| Formula | Symmetry | System | experimental value | Functional | Remark | Result |
|---|---|---|---|---|---|---|
| Cs<sub>2</sub>Mo<sub>3</sub>O<sub>10</sub> | C2/c | - | - | r2SCAN meta-GGA | - | vibrational entropy (50 K) 75 J/(mol K); vibrational entropy (100 K) 164 J/(mol K); vibrational entropy (200 K) 303 J/(mol K); vibrational entropy (298 K) 408 J/(mol K); vibrational entropy (600 K) 628 J/(mol K); vibrational entropy (1000 K) 808 J/(mol K) |
| (11-20) Co<sub>3</sub>Cu<sub>2</sub>Al<sub>2</sub> surface | R3m | film 3.9 angstroms in thickness | - | PBEsol+DMFT | - | electronic heat capacity coefficient γ 200.20 mJ/(mol K²) |
| Co<sub>4</sub>Ni<sub>5</sub> | I4/m | - | - | r2SCAN meta-GGA | - | energy above hull 76 meV/atom; cohesive energy 4.63 eV/atom; states at Fermi level 0.94 per eV per atom; unenhanced Sommerfeld coefficient 19.98 mJ/(mol K²); density 9.12 g/cm³ |
| Zr6PdGe2 | P-62m | - | - | r2SCAN meta-GGA | - | energy above hull 71 meV/atom; cohesive energy 5.74 eV/atom; states at Fermi level 0.87 per eV per atom; unenhanced Sommerfeld coefficient 18.36 mJ/(mol K²); density 7.24 g/cm³ |
| BaIr<sub>2</sub>Al<sub>5</sub> | Immm | - | - | r2SCAN meta-GGA | - | energy above hull 0.0 meV/atom; cohesive energy 5.02 eV/atom; states at Fermi level 0.39 per eV per atom; unenhanced Sommerfeld coefficient 7.44 mJ/(mol K²); density 6.51 g/cm³; formation energy with spin-orbit coupling -0.738 eV/atom |
| MgHf<sub>3</sub>N<sub>4</sub> | Pm-3m | - | - | r²SCAN, quasi-harmonic to first order, at constant pressure, with the electrons' part, if any | - | heat capacity at constant pressure at 300 K by r2SCAN 157.6 J/(mol K) |
| Ru<sub>5</sub>Ni | P4/mmm | same cell size and shape as Fe<sub>5</sub>Ni | - | PBEsol+DMFT | - | electronic heat capacity coefficient γ 18.120 mJ/(mol K²) |
| NbCo<sub>2</sub>Te<sub>3</sub> | P2<sub>1</sub>/m | isolated sheet, layer count 2 | - | PBEsol+DMFT | - | electronic heat capacity coefficient γ 34.248 mJ/(mol K²) |
| RuSnSi2As5 | Pca21 | - | - | PET-MAD, harmonic, on a structure that the potential relaxed and DFT didn't | - | ratio of the lowest phonon gap's upper edge to its lower (1 if there is no gap) by a learned potential 1.16; zero-point energy by a learned potential 37.9 meV per atom; vibrational entropy at 298 K by a learned potential 272.7 J/(mol K) |
| La3Cu4Ga2 | C2/m | - | - | r2SCAN meta-GGA | - | energy above hull 45 meV/atom; cohesive energy 4.03 eV/atom; states at Fermi level 0.75 per eV per atom; unenhanced Sommerfeld coefficient 15.93 mJ/(mol K²); density 7.16 g/cm³ |
| C15 ZrCr<sub>2</sub> | - | - | linear thermal expansion coefficient 10.3 10⁻⁶/K (298 to 1073 K, high-temperature X-ray diffraction); Zr0.3333Cr0.6667 (alloy, P63/mmc): standard entropy 28.46 J/(mol K) (298 K, relaxation calorimetry from 1.8 K) | r2SCAN meta-GGA | - | lowest optical phonon at the zone centre (negative if imaginary) 186.4 cm⁻¹; mean linear thermal expansion coefficient at 300 K 6.401 10⁻⁶/K; mean Grüneisen parameter at 300 K 1.415; heat capacity at constant pressure at 300 K 70.62 J/(mol K); entropy at 298.15 K 83.34 J/(mol K) |
| Ta<sub>2</sub>Cr<sub>3</sub>C<sub>2</sub>N<sub>3</sub> | P3m1 | (0001)-plane biaxial strain: -1.5% | - | PBEsol+DMFT | - | electronic heat capacity coefficient γ 7.51 mJ/(mol K²) |
| potassium hexafluorotechnetate(IV) (K2TcF6) | P-3m1 | - | - | r2SCAN meta-GGA | - | isochoric heat capacity (50 K) 59.4 J/(mol K); isochoric heat capacity (100 K) 117.0 J/(mol K); isochoric heat capacity (200 K) 170.1 J/(mol K); isochoric heat capacity (298 K) 193.5 J/(mol K); isochoric heat capacity (600 K) 215.1 J/(mol K); isochoric heat capacity (1000 K) 221.4 J/(mol K) |
| Ti5AlSb2 | I4/mcm | - | - | r2SCAN meta-GGA | - | isochoric heat capacity (50 K) 38.4 J/(mol K); isochoric heat capacity (100 K) 104.8 J/(mol K); isochoric heat capacity (200 K) 164.0 J/(mol K); isochoric heat capacity (298 K) 182.4 J/(mol K); isochoric heat capacity (600 K) 195.2 J/(mol K); isochoric heat capacity (1000 K) 197.6 J/(mol K) |
| Au9In4 with Pt on 4 of 36 Au sites and Zn on 3 of 16 In sites | - | - | - | r2SCAN meta-GGA | it fails the test of stability | volume change on forming from the elements -5.13 %; heat of formation -0.199 eV/atom; energy above competing phases 0.031 eV/atom |
| K<sub>5</sub>AuO<sub>2</sub>Te | P4/mmm | - | - | r²SCAN+rVV10 | - | isochoric heat capacity (50 K) 95.4 J/(mol K); isochoric heat capacity (100 K) 156.6 J/(mol K); isochoric heat capacity (200 K) 195.3 J/(mol K); isochoric heat capacity (298 K) 208.8 J/(mol K); isochoric heat capacity (600 K) 219.6 J/(mol K); isochoric heat capacity (1000 K) 223.2 J/(mol K) |
| HfZr<sub>6</sub>Zn | Pm-3 | - | - | r2SCAN meta-GGA | - | energy above hull 117 meV/atom; cohesive energy 5.22 eV/atom; states at Fermi level 1.37 per eV per atom; unenhanced Sommerfeld coefficient 25.92 mJ/(mol K²); density 7.51 g/cm³; formation energy with spin-orbit coupling 0.022 eV/atom |
| Sc<sub>3</sub>Zr<sub>2</sub> | R-3m | - | - | r2SCAN meta-GGA | - | energy above hull 78 meV/atom; cohesive energy 4.62 eV/atom; states at Fermi level 1.33 per eV per atom; unenhanced Sommerfeld coefficient 15.70 mJ/(mol K²); density 4.37 g/cm³ |
| Th3P4-type Nd<sub>3</sub>Te<sub>4</sub> | - | - | - | a learned potential, quasi-harmonic to first order, at constant pressure, on a structure that the potential relaxed and DFT didn't | - | heat capacity at constant pressure at 300 K by a learned potential 175.0 J/(mol K) |
| Pd<sub>3</sub>Ni<sub>7</sub> | C2/m | - | - | PBEsol+DMFT | - | electronic heat capacity coefficient γ 230.0 mJ/(mol K²) |
| Ti2InN | P63/mmc | - | - | PBEsol+DMFT | - | electronic heat capacity coefficient γ 6.748 mJ/(mol K²) |
| HfP<sub>2</sub>S<sub>8</sub> | P-4n2 | - | - | r²SCAN+rVV10 | - | vibrational entropy (50 K) 35 J/(mol K); vibrational entropy (100 K) 97 J/(mol K); vibrational entropy (200 K) 210 J/(mol K); vibrational entropy (298 K) 296 J/(mol K); vibrational entropy (600 K) 471 J/(mol K); vibrational entropy (1000 K) 607 J/(mol K) |
| Zr2Nb3Ge4 | P21/c | - | - | r2SCAN meta-GGA | - | energy above hull 0.0 meV/atom; cohesive energy 5.91 eV/atom; states at Fermi level 0.35 per eV per atom; unenhanced Sommerfeld coefficient 7.38 mJ/(mol K²); density 7.90 g/cm³ |
| Zr<sub>2</sub>Ti<sub>2</sub>BiAs | I4mm | - | - | r2SCAN meta-GGA | - | energy above hull 36 meV/atom; cohesive energy 5.02 eV/atom; states at Fermi level 0.57 per eV per atom; unenhanced Sommerfeld coefficient 8.10 mJ/(mol K²); density 7.88 g/cm³; formation energy with spin-orbit coupling -0.685 eV/atom |